{"formula": "zinc nitride (ZnN6)", "sg": "C2, monoclinic", "case": "at 2 GPa", "xc": "r2SCAN", "remark": "doubtful", "electron effective mass m* [m_0]": 1.17}
{"formula": "bcc tungsten(111) on a thorium(IV) nitride (0001) substrate", "xc": "r²SCAN+rVV10", "shortest interatomic distance across the interface [Å]": 1.96, "interface dipole [eV]": 1.21}
{"formula": "Cu-Zn compound CuZn", "sg": "C2/m, monoclinic", "xc": "r2SCAN", "CIE L*": 86, "CIE a*": 7, "b* (CIELAB color)": 16, "CIELAB chroma": 18}
{"formula": "strontium silver scandium sulfide (SrAgScS3)", "sg": "P21/m, monoclinic", "case": "conduction electrons", "xc": "r²SCAN with spin–orbit coupling", "remark": "The undoped crystal's own electrons and holes change the coefficient by 10 μV/K or more up to 10¹⁸ per cm³ at 900 K, and the second set's often at heavier doping and lower temperature too. Those values hang on the gap, and on giving electrons and holes the same relaxation time. r2SCAN usually makes a gap too narrow. HSE06 gives these bands a gap of 1.61 eV", "maximum S²σ/τ at 300 K [×10¹⁰ W/(m K² s)]": 4.3, "maximum S²σ/τ at 600 K [×10¹⁰ W/(m K² s)]": 11, "maximum S²σ/τ at 900 K [×10¹⁰ W/(m K² s)]": 17}
{"formula": "C4H13Cl2N5O2", "sg": "C2/c, monoclinic", "xc": "r²SCAN+rVV10", "incompressibility [GPa]": 17}
{"formula": "SrGaSbO5", "sg": "C2/c, monoclinic", "xc": "r2SCAN", "distance to the convex hull [meV per atom]": 0.0, "E_coh [eV/atom]": 4.94, "theoretical density [g/cm3]": 5.56, "DFT+SOC formation energy [eV/atom]": -2.261}
{"formula": "C2H8BiGeNS4", "sg": "P21, monoclinic", "xc": "r²SCAN+rVV10 shifted to the HSE06 gap", "n(589 nm) nearly ⊥ ab": 2.39, "index of refraction at 589 nm along a principal axis tilted 7° from a": 2.52, "real part of the refractive index for E ∥ b at 589 nm": 2.53}
{"formula": "thulium phosphide (TmP5)", "sg": "P21/m, monoclinic", "case": "at 600 K", "xc": "r2SCAN", "lattice thermal conductivity κ_L of an individual 100 nm crystallite along the a axis [W/(m K)]": 2.0, "lattice thermal conductivity κ_L of an individual 100 nm crystallite along the b axis [W/(m K)]": 3.0, "lattice thermal conductivity along the c axis within a single 100 nm grain [W/(m K)]": 2.4}
{"formula": "LaCuOS", "sg": "P4/nmm, tetragonal", "xc": "r2SCAN", "wavenumber of the most intense infrared band [cm^-1]": 314, "intensity of the strongest IR band [km/mol]": 1271, "total infrared intensity [km/mol]": 2772, "highest polar LO phonon frequency [cm^-1]": 561}
{"formula": "ordered ScSe0.25S0.75", "sg": "Cmmm, orthorhombic", "xc": "r2SCAN", "Fermi-level DOS projected onto Sc 3d orbitals (per eV per Sc atom)": 0.81, "Fermi-level DOS projected onto Se 4p orbitals (per eV per Se atom)": 0.074, "Fermi-level DOS projected onto S 3p orbitals (per eV per S atom)": 0.045}
{"formula": "lead tin sulfide (PbSnS2)", "sg": "Cm, monoclinic", "xc": "vdW-DF3-opt2", "interlayer sliding barrier [meV/Å²]": 3.10}
{"formula": "X2 phase Y2SiO5", "xc": "PBE+D3", "high-frequency dielectric constant": 3.51, "measured": "electronic permittivity = 3.12 (middle principal value, infrared generalized ellipsometry)"}
{"formula": "Ti-Co-Ir-Ga compound TiCoIrGa", "sg": "F-43m, cubic", "xc": "r2SCAN", "d(log moment)/d(log volume)": 1.16, "inverse volume compressibility [GPa]": 210}
{"formula": "ordered MgTe0.2Se0.8", "sg": "I-4m2, tetragonal", "xc": "r²SCAN+rVV10", "heat of formation [eV/atom]": -1.35}
{"formula": "CsP3O8", "sg": "P-3, trigonal", "xc": "HSE06", "computed energy band gap [eV]": 7.18}
{"formula": "calcium ruthenium rhodium germanide (CaRuRhGe2)", "sg": "I-4m2, tetragonal", "xc": "r2SCAN", "free-carrier plasma energy without interband screening [eV]": 3.89, "lowest unscreened intraband plasma energy over electric-field directions [eV]": 3.53, "ħω of the lowest plasmon [eV]": 14.62, "percentage of solar radiation absorbed by an opaque slab [%]": 51, "light transmittance τ_v of a 10 nm layer [%]": 31, "hyperbolic bandwidth [eV]": 0.00}
{"formula": "ordered LiTa0.125Nb0.875O3", "sg": "R3, rhombohedral", "case": "Li_Ta defect", "xc": "HSE06", "(+4/+3) level relative to the valence band maximum [eV]": 0.21, "(+4/+3) level's depth below the conduction band minimum [eV]": 4.92, "(+3/+2) level relative to the valence band maximum [eV]": 0.77, "(+3/+2) level's depth below the conduction band minimum [eV]": 4.35, "(+2/+1) level relative to the valence band maximum [eV]": 1.15, "(+2/+1) level's depth below the conduction band minimum [eV]": 3.98}
{"formula": "magnesium copper phosphide (MgCuP)", "sg": "P63mc, hexagonal", "case": "(11-20) slab, 11.8 Å film", "xc": "AM05", "VBM depth below vacuum [eV]": 3.60}
{"formula": "In2SnGeO7", "sg": "Cm, monoclinic", "xc": "MACE-MPA-0 (machine-learned potential)", "incompressibility [GPa]": 98}
{"formula": "Ba2GaSbO", "sg": "P21/m, monoclinic", "case": "hole carriers", "xc": "r²SCAN with spin–orbit coupling", "remark": "The undoped crystal's own electrons and holes change the coefficient by 10 μV/K or more up to 10¹⁹ per cm³ at 600 K and up to 10²⁰ at 900 K, and the second set's often at heavier doping and lower temperature too. Those values, of which some even have their sign reversed, hang on the gap, and on giving electrons and holes the same relaxation time. r2SCAN usually makes a gap too narrow. HSE06 gives these bands a gap of 0.51 eV", "Seebeck coefficient at 900 K and a carrier concentration of 1e+18 cm⁻³ [μV/K]": -80, "Seebeck coefficient at 900 K and a carrier concentration of 1e+19 cm⁻³ [μV/K]": 77, "Seebeck coefficient at 900 K and a carrier concentration of 1e+20 cm⁻³ [μV/K]": 238, "Seebeck coefficient at 900 K and a carrier concentration of 1e+21 cm⁻³ [μV/K]": 74}
{"formula": "non-crystalline SiO1.217N0.522", "xc": "r²SCAN+rVV10", "remark": "a learned potential made the glass; the cells have voids", "k_min(300 K) in the Cahill-Pohl model [W/(m K)]": 1.2, "κ_min (Cahill-Pohl, high-T limit) [W/(m K)]": 1.5, "longitudinal elastic wave speed [km/s]": 7.24, "transverse speed of sound [km/s]": 4.26}
{"formula": "Y-Hf-Zn compound YHf4Zn5", "sg": "P4/mmm, tetragonal", "xc": "r2SCAN", "reflectance (λ = 450 nm) [%]": 53, "reflectance (λ = 550 nm) [%]": 55, "reflectance (λ = 633 nm) [%]": 56, "reflectance (λ = 650 nm) [%]": 56}
{"formula": "Ag3AsO4", "sg": "C2/c, monoclinic", "case": "hole carriers", "xc": "r²SCAN with spin–orbit coupling", "remark": "The undoped crystal's own electrons and holes change the coefficient by 10 μV/K or more up to 10¹⁹ per cm³ at 600 K and up to 10²⁰ at 900 K, and the second set's often at heavier doping and lower temperature too. Those values, of which some even have their sign reversed, hang on the gap, and on giving electrons and holes the same relaxation time. r2SCAN usually makes a gap too narrow. HSE06 gives these bands a gap of 1.28 eV", "Seebeck coefficient at 900 K and a carrier concentration of 1e+18 cm⁻³ [μV/K]": -197, "Seebeck coefficient at 900 K and a carrier concentration of 1e+19 cm⁻³ [μV/K]": -172, "Seebeck coefficient at 900 K and a carrier concentration of 1e+20 cm⁻³ [μV/K]": 170, "Seebeck coefficient at 900 K and a carrier concentration of 1e+21 cm⁻³ [μV/K]": 171}
{"formula": "yttrium scandate (001) covered by YPd3(110)", "xc": "r²SCAN+rVV10 with HSE06 band edges", "remark": "this method failed a lab check: a barrier's change between two metals on one substrate", "Φ_Bn [eV]": 2.92, "Φ_Bp [eV]": 3.38}
{"formula": "Y2SiS", "sg": "I41/amd", "xc": "MACE-MPA-0 (machine-learned potential)", "lowest optical phonon frequency at Γ (imaginary shown as negative) [cm^-1]": 91.61}
{"formula": "Sn3Se2S2", "sg": "C2/m, monoclinic", "xc": "r²SCAN with spin–orbit coupling", "remark": "The undoped crystal's own electrons and holes change the coefficient by 10 μV/K or more up to 10¹⁸ per cm³ at 600 K and up to 10¹⁹ at 900 K, and the second set's often at heavier doping and lower temperature too. Those values, of which some even have their sign reversed, hang on the gap, and on giving electrons and holes the same relaxation time. r2SCAN usually makes a gap too narrow. HSE06 gives these bands a gap of 0.94 eV", "300 K thermoelectric power (TEP) without doping [μV/K]": -464, "600 K thermoelectric power (TEP) without doping [μV/K]": -261, "900 K thermoelectric power (TEP) without doping [μV/K]": -206}
{"formula": "Pd-Cu-Sn compound PdCuSn2", "sg": "P21/m, monoclinic", "xc": "r2SCAN", "density of states at the Fermi level with spin-orbit coupling [per eV per atom]": 0.32}
{"formula": "ordered GeSe0.75S0.25", "sg": "P-1, triclinic", "case": "Ta_Ge defect, site 2i at 0.24 0.62 0.62", "xc": "HSE06", "(0/-1) level relative to the valence band maximum [eV]": 1.10, "(0/-1) level's depth below the conduction band minimum [eV]": 0.36, "(-1/-2) level relative to the valence band maximum [eV]": 1.39, "(-1/-2) level's depth below the conduction band minimum [eV]": 0.07}
{"formula": "pentatitanium trisilicide contact on zinc telluride (110)", "xc": "r²SCAN with HSE06 band edges", "remark": "this method failed a lab check: a barrier's change between two contacts on one III–V crystal; this method failed a lab check: a barrier's change between two nitrides or other such compounds on Si or Ge", "Φ_Bn [eV]": 0.80, "Φ_Bp [eV]": 1.16}
{"formula": "MgAlO(PO4)", "sg": "P21/c, monoclinic", "case": "hole carriers", "xc": "r²SCAN with spin–orbit coupling", "remark": "The holes are so heavy that they may hop rather than move in bands, which the calculation assumes", "Seebeck coefficient at 300 K and a carrier concentration of 1e+18 cm⁻³ [μV/K]": 737, "Seebeck coefficient at 300 K and a carrier concentration of 1e+19 cm⁻³ [μV/K]": 538, "Seebeck coefficient at 300 K and a carrier concentration of 1e+20 cm⁻³ [μV/K]": 340, "Seebeck coefficient at 300 K and a carrier concentration of 1e+21 cm⁻³ [μV/K]": 146}
{"formula": "lutetium bismuth oxide (LuBiO4)", "sg": "C2/c, monoclinic", "xc": "r²SCAN shifted to the HSE06 gap", "computed optical absorption onset relative to E_g [eV]": 0.12, "direct absorption onset at α = 10 μm⁻¹ [eV]": 2.89, "linear absorption coefficient (direct transitions, 589 nm) [per μm]": 0.00, "limiting efficiency of a 0.5-micrometre-thick solar cell based on the direct absorption spectrum [%]": 17.7}
{"formula": "SrIrZnGa", "sg": "R3m", "xc": "r2SCAN", "volume-specific absorption cross-section σ_abs/V of a small sphere in H₂O (400–700 nm) [μm²/μm³]": 21, "volume-specific absorption cross-section σ_abs/V of a small sphere in H₂O (700–1350 nm) [μm²/μm³]": 6.6}